DFT results

| Compound | Space group | System | lab value | Method | Remark | Result |
|---|---|---|---|---|---|---|
| WGeSi | Fdd2 | - | - | PET-OMAD-S (machine-learned potential) | - | wavenumber of the lowest-lying optical phonon at the Brillouin zone centre (negative if imaginary) 135.1 cm-1 |
| CuAlGeTe4 | I-4 | calculated at 600 K | - | r²SCAN+rVV10 | - | phonon frequency at 50% of cumulative κ_lat (grain size 100 nm) 40 cm-1; phonon frequency at 90% of cumulative κ_lat (grain size 100 nm) 72 cm-1 |
| Ba3AlN3 | P-1 | - | - | HSE | - | minimum anti-site pair energy 3.14 eV |
| gallium monoxide (001) | P41212 | Ga termination above O, from the bulk band edges | - | r²SCAN | - | CBM depth below vacuum 1.99 eV |
| Sr2RuGa | R3m | - | - | r²SCAN+rVV10 | metallic, and in good metals electrons carry most of the heat | r²SCAN Wiedemann-Franz electronic thermal conductivity κel at 300 K 30 W/m·K; B/G ratio 2.72; speed of longitudinal sound waves 3.18 km s⁻¹; S-wave velocity VS 1.58 km s⁻¹; average acoustic velocity 1.77 km s⁻¹; Debye temperature (ΘD) 166 K; theoretical minimum κL 0.35 W/m·K |
| Ga5Al2SbAs6 | R3m | uniaxial strain ∥ [11-20]: +1% | - | MACE-MPA-0 (machine-learned potential) | without LO-TO splitting | highest-frequency Γ mode without LO–TO splitting 331 cm-1 |
| Ba2(NO3)(OH)3 (10-11) | P-62m | half a plane of OH termination above Ba | - | r²SCAN | - | mean surface energy γ 0.46 J/m^2; average isotropic surface stress (positive = tensile) 0.2 N/m |
| LiIn2SbTe2 | I-4m2 | - | - | rev-vdW-DF2 | doubtful: the gap is so narrow that the bands may be inverted | average electron effective mass 0.04 m_0 |
| MgSnAsP | I212121 | Sn vacancy | - | HSE | further charges may be stable | (2+/1+) double donor level above the valence band 0.34 eV; (2+/1+) double donor level below the conduction band 1.38 eV; (1+/0) donor level above the valence band 0.39 eV; (1+/0) donor level below the conduction band 1.33 eV |
| Cu5Sn | C2/m | - | - | r²SCAN | - | elastic stiffness constant C46 -3.2 GPa |
| Ba2Zn4AlGaGe2 | Amm2 | - | - | r²SCAN | - | wavenumber of the lowest-lying optical phonon at the Brillouin zone centre (negative if imaginary) 52.22 cm-1 |
| Sc2AsTe | R-3m | - | - | LDA | - | calculated band gap 0.00 eV |
| La5Fe3Ga2 | I213 | - | - | r²SCAN | - | maximum spin moment within an atomic sphere 2.37 Bohr magnetons |
| LaCuBi2 | P4/nmm | - | - | r²SCAN+rVV10 | metallic, and in good metals electrons carry most of the heat | speed of longitudinal sound waves 3.24 km s⁻¹; S-wave velocity VS 1.69 km s⁻¹; average acoustic velocity 1.90 km s⁻¹; Debye temperature (ΘD) 190 K; theoretical minimum κL 0.42 W/m·K |
| AuIn2(111)/ML WS2 junction | - | - | - | r²SCAN+rVV10 | - | unrelaxed work of adhesion 0.409 J/m^2; interlayer distance 2.856 angstrom; work function Φ of the contact 4.210 eV; shift of the vacuum level caused by the 2D overlayer 0.193 eV |
| C14H26CdN2O12 | P-1 | - | - | r²SCAN+rVV10 | - | average N Bader charge -1.33 e; average H Bader charge 0.42 e; average Cd Bader charge 1.36 e; average C Bader charge 0.39 e; average O Bader charge -1.27 e |
| In2NpSbO8 | Cmmm | - | - | r²SCAN | - | E_above_hull 37 meV per atom; energy of cohesion 5.05 eV atom⁻¹; crystal density 7.63 g/cm³; formation energy with SOC -2.184 eV atom⁻¹ |
| Rh2(SO4)3 | R-3 | - | - | r²SCAN shifted to the HSE06 gap | - | refractive index at 589 nm (E ⊥ c) 2.02; refractive index along the c axis at 589 nm 2.00 |
| Cd2InPN4 | Pmn21 | - | - | r²SCAN+D4 | without LO-TO splitting | highest-frequency Γ mode without LO–TO splitting 913 cm-1 |
| Y4AgSe2S | P2/m | - | - | r²SCAN | - | mean Bader basin volume V_Bader of Ag 34.0 Å3; mean Bader basin volume V_Bader of Y 16.2 Å3; mean Bader basin volume V_Bader of Se 31.9 Å3; mean Bader basin volume V_Bader of S 28.5 Å3 |
| YScMg | I4mm | - | - | r²SCAN | - | nearest-neighbour Sc–Mg distance 3.17 angstrom; nearest-neighbour Y–Mg distance 3.36 angstrom |
| Mg2PtZn | P63/mmc | - | - | GGA-PBEsol | - | wavenumber of the lowest-lying optical phonon at the Brillouin zone centre (negative if imaginary) 62.91 cm-1 |
| MgVO3 | R3c | - | - | r²SCAN | - | maximum local magnetic moment 0.77 Bohr magnetons; spontaneous magnetization 0.24 T; FM stabilisation energy against the most favourable competing order 23.5 meV per magnetic atom |
| Ti3SBr4Cl3 | P3 | - | - | r²SCAN+U+rVV10 | - | E_above_hull 16 meV per atom; crystal density 3.62 g/cm³ |
| Tl2PdClBr3 | Amm2 | - | - | r²SCAN+SOC | - | average electron effective mass 0.75 m_0 |
| rhombohedral cesium germanium iodide | - | - | volume 42.79 Å³/atom (293 K, diffraction) | GGA-PBE | - | atomic volume 45.8 Å³/atom |
| HfZr2Pd | P4/mmm | - | - | r²SCAN | - | ΔEf -0.35 eV atom⁻¹ |
| YAsO | Imm2 | - | - | r²SCAN | - | Y-site Vzz 4.78 ×10²¹ V/m²; (Vxx − Vyy)/Vzz at the Y site 0.09; O-site Vzz 0.62 ×10²¹ V/m²; (Vxx − Vyy)/Vzz at the O site 0.11; magnitude of CQ(O) 0.384 MHz; frequency of the uppermost O NQR line 0.115 MHz |
| alpha-titanium | P63/mmc | sheared by +4.5% between the [11-20] and [1-100] axes | - | r²SCAN | - | wavenumber of the lowest-lying optical phonon at the Brillouin zone centre (negative if imaginary) 142.8 cm-1 |
| BeHgZn2S4 | R3m | - | - | GGA-PBEsol | - | bulk modulus B 75 GPa |
| cubic CaTe(100)/cubic BaSnO3(100) interface | - | - | - | r²SCAN+rVV10 with HSE06 band edges | - | valence band step from the substrate to the film 2.49 eV; conduction band step from the substrate to the film 1.93 eV |
| BaGaN | Pmma | - | - | r²SCAN+rVV10 | - | calculated monolayer bandgap Eg 0.00 eV |